Calculated properties

r²SCAN+rVV10 gives NaSrPu2Te4 (P2/m) an E_hull of 9 meV atom⁻¹, a cohesive energy per atom of 4.12 eV per atom, a N(E_F) of 0.81 per eV per atom, a γ_bare of 15.28 mJ/(mol K²), a calculated density of 6.79 g/cm3 and a DFT+SOC formation energy of -1.516 eV per atom. r2SCAN meta-GGA gives Pt2WV (Cmmm) an E_hull of 50 meV atom⁻¹, a cohesive energy per atom of 6.42 eV per atom, a N(E_F) of 0.56 per eV per atom, a γ_bare of 5.28 mJ/(mol K²), a calculated density of 17.54 g/cm3 and a DFT+SOC formation energy of -0.410 eV per atom. r2SCAN meta-GGA predicts that RhMn2N (R3m) has an E_hull of 59 meV atom⁻¹, a cohesive energy per atom of 4.62 eV per atom, a N(E_F) of 0.48 per eV per atom, a γ_bare of 4.48 mJ/(mol K²) and a calculated density of 8.18 g/cm3. r2SCAN meta-GGA predicts that rhodium triantimonide (RhSb3) (Im-3) has an E_hull of 0.0 meV atom⁻¹, a cohesive energy per atom of 3.71 eV per atom, a N(E_F) of 0.003 per eV per atom, a γ_bare of 0.024 mJ/(mol K²), a calculated density of 7.71 g/cm3 and a DFT+SOC formation energy of -0.438 eV per atom. When it is measured, the density is 7.9 g/cm³ (skutterudite, 298 K, X-ray density) and the formation enthalpy is -135.2 kJ/mol (powder, high-temperature direct synthesis calorimetry). r2SCAN meta-GGA predicts that PuAg2CaS4 (I-4m2) has an E_hull of 33 meV atom⁻¹, a cohesive energy per atom of 4.18 eV per atom, a N(E_F) of 0.42 per eV per atom, a γ_bare of 7.92 mJ/(mol K²), a calculated density of 5.99 g/cm3 and a DFT+SOC formation energy of -1.320 eV per atom. r2SCAN meta-GGA gives Ga2Rh4FeSc (P4/mmm) an E_hull of 0.0 meV atom⁻¹, a cohesive energy per atom of 5.31 eV per atom, a N(E_F) of 0.20 per eV per atom, a γ_bare of 3.84 mJ/(mol K²) and a calculated density of 9.62 g/cm3. r2SCAN meta-GGA predicts that Ga4Pd5Ba2 (Fmmm) has an E_hull of 26 meV atom⁻¹, a cohesive energy per atom of 4.00 eV per atom, a N(E_F) of 0.51 per eV per atom, a γ_bare of 13.3 mJ/(mol K²) and a calculated density of 7.88 g/cm3. r2SCAN meta-GGA gives Al4InBa2Ge3 (P-4m2) an E_hull of 130 meV atom⁻¹, a cohesive energy per atom of 3.59 eV per atom, a N(E_F) of 0.34 per eV per atom, a γ_bare of 8.1 mJ/(mol K²) and a calculated density of 4.95 g/cm3. r2SCAN meta-GGA predicts that Pt7Ca2Si12 (P-3) has an E_hull of 118 meV atom⁻¹, a cohesive energy per atom of 5.32 eV per atom, a N(E_F) of 0.26 per eV per atom, a γ_bare of 13.0 mJ/(mol K²), a calculated density of 8.68 g/cm3 and a DFT+SOC formation energy of -0.561 eV per atom. r2SCAN meta-GGA gives CuIrScY (F-43m) an E_hull of 58 meV atom⁻¹, a cohesive energy per atom of 5.42 eV per atom, a N(E_F) of 0.57 per eV per atom, a γ_bare of 5.40 mJ/(mol K²), a calculated density of 8.73 g/cm3 and a DFT+SOC formation energy of -0.623 eV per atom. r²SCAN+rVV10 predicts that Y4GeBiSe2 (P2/m) has an E_hull of 58 meV atom⁻¹, a cohesive energy per atom of 5.28 eV per atom, a N(E_F) of 0.25 per eV per atom, a γ_bare of 4.64 mJ/(mol K²), a calculated density of 6.32 g/cm3 and a DFT+SOC formation energy of -1.605 eV per atom. r²SCAN+rVV10 gives TiHfBa2Se6 (R-3m) an E_hull of 60 meV atom⁻¹, a cohesive energy per atom of 5.02 eV per atom, a N(E_F) of 0.04 per eV per atom, a γ_bare of 0.9 mJ/(mol K²), a calculated density of 5.99 g/cm3 and a DFT+SOC formation energy of -1.796 eV per atom. r2SCAN meta-GGA gives Al3Nb4 (P6/mmm) an E_hull of 41 meV atom⁻¹, a cohesive energy per atom of 5.55 eV per atom, a N(E_F) of 0.84 per eV per atom, a γ_bare of 13.86 mJ/(mol K²) and a calculated density of 6.41 g/cm3. r2SCAN meta-GGA predicts that PtRhNiW (I-4m2) has an E_hull of 0.0 meV atom⁻¹, a cohesive energy per atom of 6.19 eV per atom, a N(E_F) of 0.55 per eV per atom, a γ_bare of 5.20 mJ/(mol K²), a calculated density of 16.38 g/cm3 and a DFT+SOC formation energy of -0.249 eV per atom. r2SCAN meta-GGA predicts that Pt14CrV (P4/mmm) has an E_hull of 15 meV atom⁻¹, a cohesive energy per atom of 5.72 eV per atom, a N(E_F) of 1.16 per eV per atom, a γ_bare of 43.7 mJ/(mol K²), a calculated density of 19.59 g/cm3 and a DFT+SOC formation energy of -0.228 eV per atom. r2SCAN meta-GGA predicts that In2Mg2Sr (I4/mmm) has an E_hull of 0.0 meV atom⁻¹, a cohesive energy per atom of 2.38 eV per atom, a N(E_F) of 0.53 per eV per atom, a γ_bare of 6.30 mJ/(mol K²) and a calculated density of 4.32 g/cm3.